Simulation summary

With r2SCAN, we obtain for MgHgZn2Te4 [Amm2] (+2% biaxial strain in the (010) plane) a volume of 32.3 Å^3/atom.
Calculations on Sc3CoAl3Sn2 [P-62m, hexagonal] with r2SCAN yield a volume of 19.0 Å^3/atom.
Calculations on CrMnAl4 [P4/mmm, tetragonal] with r2SCAN yield a volume of 14.1 Å^3/atom.
Calculations on WMo3S2Se6 [P3m1, trigonal] with r2SCAN+rVV10 yield a volume of 20.0 Å^3/atom.
With HSE06, we obtain for MoPt2 [Immm, orthorhombic] (biaxial ε∥ = -1.6%, (100) plane) a volume of 14.6 Å^3/atom. In the lab, unstrained MoPt2 (Immm) shows a volume of 15.06 Å³/atom (diffraction).
With r2SCAN, we obtain for NaLaRu4As4 [P4/mmm, tetragonal] a volume of 18.8 Å^3/atom.
With r2SCAN+rVV10, we obtain for (NH4)2(N2H6)(SO4)2 [P-1] a volume of 7.9 Å^3/atom.
Calculations on PuCl3 (plutonium(III) chloride) [P6_3/m, hexagonal] (biaxial ε∥ = +1.5%, (0001) plane) with r2SCAN yield a volume of 25.7 Å^3/atom. As measured, unstrained PuCl3 (P63/m) has a volume of 24.99 Å³/atom (diffraction).
With r2SCAN, we obtain for Sc(SeO3)Br [Pnma, orthorhombic] a volume of 17.0 Å^3/atom.
With r2SCAN+SOC, we obtain for YTaAs [I4/mmm, tetragonal] (biaxial ε∥ = +0.75%, (001) plane) a volume of 20.6 Å^3/atom.
With PET-OMAD-S+D3(BJ) (machine-learned potential), we obtain for ScBi3S6 [P2_1/m, monoclinic] a volume of 22.4 Å^3/atom.
With r2SCAN, we obtain for Fe5Co3Ni2 [C2/m, monoclinic] a volume of 11.4 Å^3/atom.
With r2SCAN+D3(BJ), we obtain for delafossite YCuO2 [R-3m] a volume of 15.2 Å^3/atom.
Calculations on Ti2O3 (titanium sesquioxide) [Immm, orthorhombic] with HSE06 yield a volume of 11.1 Å^3/atom. In experiments on Ti2O3 (R-3c), the volume is 10.53 Å³/atom (diffraction).
Calculations on Sr3MgSn6 [R-3c] with r2SCAN yield a volume of 30.5 Å^3/atom.
With HSE06, we obtain for rhombohedral silver fulminate (AgNCO) (at a pressure of 12 GPa) a volume of 12.8 Å^3/atom. In the lab, AgNCO (R-3) at ambient pressure shows a volume of 16.27 Å³/atom (diffraction).
Calculations on Gd2AsI2 [P-3m1, trigonal] with r2SCAN+rVV10 yield a volume of 32.3 Å^3/atom.
With r2SCAN, we obtain for Sc5ZrAl4 [P4/mmm, tetragonal] a volume of 20.1 Å^3/atom.
Calculations on AlB5N5As [P-6m2, hexagonal] with rev-vdW-DF2 yield a volume of 12.7 Å^3/atom.
Calculations on LaMgAl [P63mc] with r2SCAN yield a volume of 27.2 Å^3/atom.
With r2SCAN, we obtain for SrRu2Ge2 [I4/mmm, tetragonal] a volume of 19.3 Å^3/atom.
Calculations on NbCoCu4 [F-43m, cubic] with r2SCAN yield a volume of 12.3 Å^3/atom.
With r2SCAN, we obtain for Ca3WO6 (tricalcium tungstate) [R-3, rhombohedral] a volume of 13.8 Å^3/atom. Experiment gives Ca3WO6 (P21/c) a volume of 12.91 Å³/atom (diffraction).
With HSE06+D3(BJ), we obtain for C12H12CrO6 [R3] (at 1.5 GPa) a volume of 9.0 Å^3/atom. As measured, C12H12CrO6 (R3) at ambient pressure has a volume of 10.30 Å³/atom (293 K, diffraction).